DFT results

r2SCAN+U gives double perovskite La2NiO6Pt a root-mean-square displacement of La along one axis at 0 K of 0.033 Å, a root-mean-square displacement of Ni along one axis at 0 K of 0.039 Å, a root-mean-square displacement of Pt along one axis at 0 K of 0.025 Å and a root-mean-square displacement of O along one axis at 0 K of 0.057 Å.

r2SCAN gives O5Y2Zr in Pnma, orthorhombic a highest lattice vibrational frequency of 674 cm⁻¹, a frequency of the highest longitudinal optical (LO) mode at the Γ point of 674 cm⁻¹, an average phonon wavenumber of 342 cm⁻¹, a Debye characteristic temperature from the first moment of the phonon spectrum of 656 K, a largest phonon DOS gap of 0 cm⁻¹ and a zero-point vibrational energy of 63.6 meV/atom.

r2SCAN+rVV10 gives Br6CaCdCs2 in P-3m1, trigonal a formation energy of -1.87 eV/atom.

r2SCAN + SOC gives holes in Cu2HgSiTe2Se2 in C2 (remark: The undoped crystal's own electrons and holes change the coefficient by 10 μV/K or more up to 10¹⁹ per cm³ at 600 K and up to 10²⁰ at 900 K, and the second set's often at heavier doping and lower temperature too. Those values, of which some even have their sign reversed, hang on the gap, and on giving electrons and holes the same relaxation time. r2SCAN usually makes a gap too narrow. HSE06 gives these bands a gap of 0.76 eV) a (PF/τ)_max (300 K) of 8.7 ×10¹⁰ W/(m K² s), a (PF/τ)_max (600 K) of 30 ×10¹⁰ W/(m K² s) and a (PF/τ)_max (900 K) of 52 ×10¹⁰ W/(m K² s).

r2SCAN gives B4Mo2Zr in Immm, orthorhombic an unscreened Drude plasma energy of 5.54 eV, a lowest principal unscreened plasma frequency of 5.26 eV, a first (lowest) plasmon energy of 23.11 eV, a plasmonic figure of merit −ε′/ε″ at 633 nm of 0.19, a total solar absorptance of an opaque surface of 38 % and a visible light transmittance of a 10 nm film of 23 %.

r2SCAN gives Ir2SiV in P4/mmm, tetragonal a net magnetization of 0.00 μ_B/atom.

r2SCAN + SOC predicts that tetragonal CsAuI3 perovskite in I4/mmm (remark: The undoped crystal's own electrons and holes change the coefficient by 10 μV/K or more up to 10¹⁹ per cm³ at 600 K and up to 10¹⁹ at 900 K, and the second set's often at heavier doping and lower temperature too. Those values, of which some even have their sign reversed, hang on the gap, and on giving electrons and holes the same relaxation time. r2SCAN usually makes a gap too narrow. HSE06 gives these bands a gap of 0.73 eV) has a S (undoped, τ ∝ 1/DOS, 300 K) of -13 uV/K, a S (undoped, τ ∝ 1/DOS, 600 K) of -108 uV/K and a S (undoped, τ ∝ 1/DOS, 900 K) of -124 uV/K.

r2SCAN+U shifted to the HSE06 gap predicts that HO5V2 in C2/m, monoclinic has a threshold energy for direct absorption of 10 per micrometer of 2.09 eV and an ideal solar cell efficiency η (thickness L = 0.5 μm, direct absorption) of 23.8 %.

r2SCAN predicts that Ag2Ca2Mg in P4/mbm, tetragonal has a plasma frequency ωp of 5.07 eV, a r.m.s. Fermi speed of 6.91 ×10⁵ m/s, a resistivity–mean free path product (ρλ) of 14.5 ×10⁻¹⁶ Ω m², a minimum plasma frequency of 4.83 eV, a maximum Drude plasma frequency of 5.19 eV and a figure of merit ρλ along the optimal transport axis of 14.0 ×10⁻¹⁶ Ω m².

r2SCAN gives AgCa2S5U in Cmc21, orthorhombic a V/N of 23.9 Å³/atom.

r2SCAN shifted to the HSE06 gap predicts that rutile-type O2Zr in P42/mnm, tetragonal has a static index of refraction (electronic only) of 2.06, a high-frequency dielectric constant of 4.25, an index of refraction n for 589 nm light of 2.11, a Δn(λ → ∞) of 0.112, a birefringence at a wavelength of 589 nm of 0.117 and a νd of 36. Measurements on O2Zr (baddeleyite, P21/c) find a size of the birefringence of 0.07 (single crystal, at 589 nm). Measurements on O2Zr (cubic, Fm-3m) find a refractive index of 2.17. Measurements on O2Zr (phase not stated) find an electronic permittivity of 4.8 (refractive index squared).

r2SCAN predicts that BaK2MoO8W in R3m, rhombohedral has a formation energy of -2.56 eV/atom.

HSE12 predicts that HfMgN2 in R-3m, rhombohedral has a computed electronic band gap of 2.54 eV.

r2SCAN+rVV10 and r2SCAN gives Cu2Al2Te3S in C2 an elastic stiffness constant C11 of 105 GPa, an elastic stiffness constant C12 of 52.3 GPa, an elastic stiffness constant C13 of 40.1 GPa, an elastic stiffness constant C22 of 87.8 GPa, an elastic stiffness constant C23 of 52.3 GPa and an elastic stiffness constant C33 of 103 GPa.

r2SCAN with HSE06 band edges gives Sn on P's site in BeSnP2 in I-42d (in the growth that favours it most) a defect formation energy at the valence band maximum (q = +2) of 1.92 eV, a defect formation energy at the valence band maximum (q = +1) of 1.37 eV, a defect formation energy at the valence band maximum (q = 0) of 1.73 eV and a defect formation energy at the valence band maximum (q = -1) of 2.64 eV.

HSE06 predicts that ordered Ga2.5Al0.5BN4 in P3m1, trigonal (pressurized to 6 GPa) has an effective mass of electrons of 0.35 m_e.

r2SCAN gives TlVO2(SO4)·3H2O in P21 a ΔE_hull of 1 meV/atom, a cohesive energy of 4.17 eV/atom, a mass per unit volume of 3.74 g/cm^3 and a heat of formation with spin-orbit effects included of -1.420 eV/atom.

r2SCAN+rVV10 gives ordered CdGeAs1.5P0.5 in C2, monoclinic a net magnetization of 0.00 μ_B/atom.

r2SCAN+rVV10 gives a film of molybdenum phosphide (10-10) on cadmium oxide (100) a smallest cross-interface atomic separation of 1.73 Å and an interface dipole of 2.23 eV.

r2SCAN predicts that CuGeNO in Pmc21, orthorhombic has a highest longitudinal piezoelectric constant e of 0.58 C/m2, a highest longitudinal piezoelectric charge constant d of 7.8 pC/N, a largest shear component of the piezoelectric strain tensor of 8.8 pC/N, an absolute value of the hydrostatic piezoelectric charge coefficient of 5.1 pC/N, a largest longitudinal open-circuit electric field per unit uniaxial stress of 115 mV m/N and a maximum k_t² of 5.2 %.

r2SCAN+D3(BJ) gives orthorhombic Bi2S3 a unit-cell parameter a of 11.35 Å, a unit-cell edge length b of 3.981 Å, a c-axis lattice parameter of 11.07 Å, a mass per unit volume of 6.824 g/cm^3, an avg. NN distance rNN of 2.654 Å and a minimum distance from Bi to its nearest neighbors of 2.607 Å. Measurements on Bi2S3 (Pnma) find a = 11.354, b = 3.991, c = 11.188 Å (diffraction, on the paper's own axes) and a density of 6.78 g/cm³ (bismuthinite).

r2SCAN gives Co4Ge2Hf3Si2 in Immm, orthorhombic a formation energy of -0.67 eV/atom.

r2SCAN gives rossite (CaV2O6·4H2O) an incompressibility of 45 GPa.

r2SCAN predicts that ordered GaAs0.25P0.75 in P-43m, cubic has a Froehlich coupling parameter of the electron polaron of 0.173, an electron-polaron binding energy Eb of 7.9 meV, an electron-polaron mass m_pol of 0.34 m_e, a Fröhlich polaron coupling constant for holes of 0.196, a polaron binding energy for holes of 9.0 meV and a polaron effective mass mp* (holes) of 0.44 m_e.